Calculated properties

Calculations on Nb$_{9}$Se in Cmcm with r²SCAN+rVV10 yield a density of 8.53 g/cm³, an energy above competing phases of 43 meV/atom, a cohesive energy of 6.51 eV/atom and a states at Fermi level of 0.86 per eV per atom.

With PET-OMAD-S (machine-learned potential), we obtain for NiAsSe in P213 a longitudinal speed of sound in a polycrystal of 5.051 km/s, a transverse speed of sound in a polycrystal of 2.763 km/s and an elastic Debye temperature of 363.0 K.

Calculations on rock-salt RbBr in Fm-3m with DFT (PBEsol) yield a mean electron effective mass of 0.37 m_e.

With r2SCAN meta-GGA, we obtain for MnZnGe in P4/nmm a density of 6.86 g/cm³, a cohesive energy of 2.93 eV/atom and a states at Fermi level of 0.476 per eV per atom.

With r²SCAN+rVV10, we obtain for TlCr$_{3}$O$_{8}$ in C2/m a formation energy of -1.90 eV/atom.

When unstrained GeTe (Fm-3m) is measured, the volume is 26.81 Å³/atom (diffraction). Calculations on α-GeTe in R3m (+1% biaxial strain in the (0001) plane) with r2SCAN meta-GGA yield a volume of 28.2 Å³/atom.

In experiments on LuFeO3 (Pnma), the density is 8.46 g/cm³ (single crystal, X-ray density, X-ray diffraction). Calculations on LuFeO$_{3}$ in Cmcm with r²SCAN+U yield a density of 8.65 g/cm³ and an energy above competing phases of 62 meV/atom.

With LDA (VWN), we obtain for NiCuGa in P3m1 a density of states within about 0.2 eV of the Fermi level of 0.551 states/eV per atom and a mean Fermi velocity of 4.840 10⁵ m/s.

Calculations on a Sc-on-Hf substitution (Sc$_{\mathrm{Hf}}$) (site 1 of 2) in Hf$_{3}$Nb$_{2}$C$_{5}$ in R-3m (11.1% Sc substitution) with r2SCAN meta-GGA yield a lattice constant a of 3.230 Å, a lattice constant c of 39.65 Å, a mean distance from the doped site to its 6 nearest neighbours of 2.322 Å and a change in volume per atom of -0.042 %.

Calculations on ordered RbBr$_{0.5}$Cl$_{0.5}$ in R-3m with r²SCAN+rVV10 yield a density of 3.17 g/cm³, an energy above competing phases of 7 meV/atom and a cohesive energy of 3.24 eV/atom.

Calculations on BaSnO2 in P4mm with rev-vdW-DF2 yield an elastic constant C13 of 49.26 GPa, an elastic constant C33 of 52.57 GPa, an elastic constant C44 of 36.36 GPa and a Poisson's ratio (Hill average) of 0.305.

With r2SCAN meta-GGA, we obtain for CuCr$_{2}$O$_{4}$(SO$_{4}$)$_{2}$ in P-1 a net magnetic moment of 0.06 μB/atom.